Simulation summary

When Sr2AuN (Cmcm) is measured, the volume is 23.61 Å³/atom (diffraction). hybrid DFT (HSE06) predicts that Sr2AuN in R-3m has a V/N of 24.6 Å³/atom.

PET-OMAD-S (machine-learned potential) gives LiIn₂AsTe₂ in I4̄m2 a V/N of 30.8 Å³/atom.

r²SCAN0 gives Sr₂₃Hf₄RuO₃₂ in Cmmm a V/N of 16.8 Å³/atom.

r²SCAN+rVV10 gives Pb₂ZnO₂I₂ in C2/m a V/N of 23.9 Å³/atom.

DFT (r2SCAN) predicts that TaTi₃P₄ in C2 (at 16 GPa) has a V/N of 14.3 Å³/atom.

PET-OMAD-S (machine-learned potential) gives TlSe-type InGaSe₂ (+1.6% uniaxial strain along [110]) a V/N of 24.8 Å³/atom.

SCAN+rVV10 gives Y₂SbO₂ in I4/mmm a V/N of 19.4 Å³/atom.

vdW-DF3-opt1 predicts that TlBiTe₂ in R3m has a V/N of 34.7 Å³/atom.

As measured, LaIr5 (P6/mmm) has a volume of 17.63 Å³/atom (diffraction). DFT (r2SCAN) gives LaIr₅ in P6/mmm a V/N of 17.8 Å³/atom.

DFT (r2SCAN) gives KPbB₅O₉ in P2₁/c a V/N of 12.1 Å³/atom.

rVV10 predicts that Hf₃PtAl₃Si₂ in P6̄2m has a V/N of 17.0 Å³/atom.

DFT (r2SCAN) gives K₄Ca(CN₂)₃ in R3̄m a V/N of 16.5 Å³/atom.

DFT (r2SCAN) predicts that YZnSi in I4₁md has a V/N of 19.6 Å³/atom.

DFT (r2SCAN) predicts that In₅Te in Cmmm has a V/N of 28.5 Å³/atom.

PET-OMat-S (machine-learned potential) gives TaGa₂ in P4/mmm a V/N of 20.9 Å³/atom.

hybrid DFT (HSE06) predicts that CsIrS₂ in R3m has a V/N of 22.3 Å³/atom.